crystal & symmetry & case & theory & remark & result & experimental value \\
\hline
Al5Fe2Zr4 & P2/m & - & r2SCAN meta-GGA & - & Zr 4d PDOS at E_F (states/eV/Zr atom) 0.67; Fe 3d PDOS at E_F (states/eV/Fe atom) 0.50; Al 3p PDOS at E_F (states/eV/Al atom) 0.25 & - \\
ordered Hf0.5Ti1.5Mn & P4/mmm & - & r2SCAN meta-GGA & - & volume per atom 16.3 Å³/atom & - \\
BrI2Sc & C2/m & - & BEEF-vdW & - & ΔE_f -1.56 eV atom⁻¹ & - \\
Ge5S2SeTe2 & C2/m & - & DFT (PBEsol) & - & volume per atom 22.0 Å³/atom & - \\
GeRh6Zn5 & Cmmm & - & r2SCAN meta-GGA & - & EFG tensor eigenvalue V_zz for Ge -1.01 ×10²¹ V/m²; Ge-site field-gradient asymmetry parameter 0.68; magnitude of the Ge quadrupole coupling constant 4.78 MHz; maximum germanium nuclear quadrupole resonance (NQR) frequency 0.766 MHz & - \\
Bi2CaMn & P4/nmm & (102) slab, top layer MnBi, then Ca & r2SCAN+rVV10 & - & mean in-plane tensile surface stress 0.7 N/m & - \\
CMn2Si2Y & P4/mmm & - & r2SCAN meta-GGA & - & interband contribution to ε_2 at 0.5 eV 52; interband contribution to ε_2 at 0.75 eV 43; interband contribution to ε_2 at 1 eV 31; interband contribution to ε_2 at 1.25 eV 26; interband contribution to ε_2 at 1.5 eV 22; interband contribution to ε_2 at 2 eV 17 & - \\
CoLa2 & C2/m & - & r2SCAN meta-GGA & - & interband contribution to ε_2 at 0.5 eV 54; interband contribution to ε_2 at 0.75 eV 51; interband contribution to ε_2 at 1 eV 37; interband contribution to ε_2 at 1.25 eV 31; interband contribution to ε_2 at 1.5 eV 27; interband contribution to ε_2 at 2 eV 24 & - \\
K2O6PaTa & P4mm & - & r2SCAN meta-GGA & - & EFG tensor eigenvalue V_zz for Ta 25.3 ×10²¹ V/m²; Ta-site field-gradient asymmetry parameter 0.00; magnitude of the Ta quadrupole coupling constant 1941 MHz; maximum tantalum nuclear quadrupole resonance (NQR) frequency 416 MHz & - \\
CeLaMo2O8 & I-4 & - & r2SCAN+U & - & EFG tensor eigenvalue V_zz for La -1.02 ×10²¹ V/m²; La-site field-gradient asymmetry parameter 0.00; magnitude of the La quadrupole coupling constant 5.10 MHz; maximum lanthanum nuclear quadrupole resonance (NQR) frequency 1.09 MHz & - \\
NaCl-type CaSe & - & Ca-site Mn (MnCa) & r2SCAN+rVV10 with HSE06 band edges & - & emission FWHM at 300 K for electron capture in charge state +1 0.42 eV & - \\
CaCoLa2O6 & P21/c & - & r2SCAN+U & - & shortest Co–O bond length 1.88 Å; shortest Ca–O bond length 2.24 Å; shortest La–O bond length 2.42 Å & - \\
LaNpRb2Se4 & P2/m & - & r2SCAN+rVV10 shifted to the HSE06 gap & - & calculated onset energy in excess of the band gap E_g 0.01 eV; energy at which direct absorption first reaches 10 per micrometre 2.58 eV; direct optical absorption coefficient α at λ = 589 nm 2.7 per μm; ideal solar cell efficiency η (thickness L = 0.5 μm, direct absorption) 26.4 % & - \\
As2LaRh & R-3m & - & r2SCAN meta-GGA & - & ε_1 at 633 nm 4.3; imaginary relative permittivity (2nk) at 633 nm 20 & - \\
Ga4ScZr & Imm2 & - & r2SCAN meta-GGA & - & volume per atom 17.5 Å³/atom & - \\
AgInO(SeO4) & C2/c & - & r2SCAN meta-GGA & has imaginary modes & ion-clamped dielectric constant 3.75; index of refraction (n) 1.94; birefringence Δn 0.073; sub-bandgap reflectance 0.102; electronic polarizability volume 12.9 Å³ per formula unit; wavenumber of the highest-lying longitudinal polar phonon 885 1/cm & - \\
rock salt SrTe & - & (110) slab, top layer SrTe, then SrTe, from the bulk band edges & r2SCAN+rVV10 & - & VBM depth below vacuum 4.74 eV & - \\
Mg (0001)/single-layer MoSe2 & - & - & r2SCAN+rVV10 with HSE06 band edges & this method failed a lab check: a barrier's change between two contacts, against spectra & φ_Bn 0.584 eV; φ_Bp 1.22 eV & - \\
Au2Ba2Zn & C2/m & biaxial ε_∥ = +1.6%, (001) plane & HSE03 & - & calculated bandgap energy 0.00 eV & - \\
F8NiSn2Sr & P2/m & cell parameters taken from SrCo2NiF8 & DFT (PBEsol) & - & mean nearest-neighbour distance 2.066 Å; mean Sn-site bond distance (CN = 6) 2.278 Å & - \\
Co3FeGa4 & Im-3m & - & OFR2 & - & magnetization M 0.03 Bohr magnetons per atom & - \\
Ho2O6S & C2/c & - & r2SCAN meta-GGA & - & ΔE_f -2.98 eV atom⁻¹ & - \\
Bi2EuMg2 & P-3m1 & - & r2SCAN+rVV10 & - & electron density-of-states effective mass 1.4 m_e; conduction-band effective DOS at 300 K 4.3e+19 cm^-3; E(next same-spin CB) − E(lowest CB) 0.27 eV; effective mass of a hole (m*_h) 1.7 m_e; m_h* (DOS) 2.4 m_e; effective density of states in the valence band at 300 K 9.3e+19 cm^-3 & hole mass = 0.32 m_e (single crystal, density-of-states mass from room-temperature Seebeck and Hall data) \\
monolayer WS2 on Ta(111) & - & - & r2SCAN+rVV10 & - & work per unit area to rigidly separate the interface 1.719 J/m²; height of the monolayer above the substrate surface 1.967 Å; WF of the contact 3.893 eV; sheet-induced vacuum level shift 0.524 eV & - \\
CuAg12Au5 & C2/m & - & r2SCAN meta-GGA & - & EFG tensor eigenvalue V_zz for Cu -1.33 ×10²¹ V/m²; Cu-site field-gradient asymmetry parameter 0.21; magnitude of the Cu quadrupole coupling constant 7.08 MHz; maximum copper nuclear quadrupole resonance (NQR) frequency 3.57 MHz & - \\
WPt2In & P4/mmm & - & PET-MAD-S 1.6 (machine-learned potential) & - & volume per atom 16.5 Å³/atom & - \\
BaPdSrZn & R3m & - & r2SCAN+rVV10 & - & EFG tensor eigenvalue V_zz for Ba -5.26 ×10²¹ V/m²; Ba-site field-gradient asymmetry parameter 0.00; magnitude of the Ba quadrupole coupling constant 30.0 MHz; maximum barium nuclear quadrupole resonance (NQR) frequency 15.0 MHz; EFG tensor eigenvalue V_zz for Sr -0.10 ×10²¹ V/m²; Sr-site field-gradient asymmetry parameter 0.00 & - \\
Au3Sb2F18 & P21/c & - & r2SCAN+rVV10 & - & electron effective mass along b 10 m_e; c-axis electron effective mass 12 m_e & - \\
Tl2HfI5Br & I4mm & - & HSE06 hybrid DFT & - & calculated bandgap energy 2.65 eV & - \\
CsNiUS3 & Cmcm & - & HSE06 hybrid DFT & - & calculated minimum direct band gap 1.70 eV & - \\
Al2As2InP & Immm & - & HSE06 hybrid DFT & - & bulk modulus B 91 GPa & - \\
C4H10N12O8 & C2/c & - & r2SCAN+rVV10 & - & occupation n_2p per C atom 2.3; mean energy of the filled carbon 2p states measured from the valence band edge -5.85 eV; occupation n_1s per H atom 0.5; mean energy of the filled hydrogen 1s states measured from the valence band edge -6.35 eV; occupation n_2p per O atom 4.5; mean energy of the filled oxygen 2p states measured from the valence band edge -3.58 eV & - \\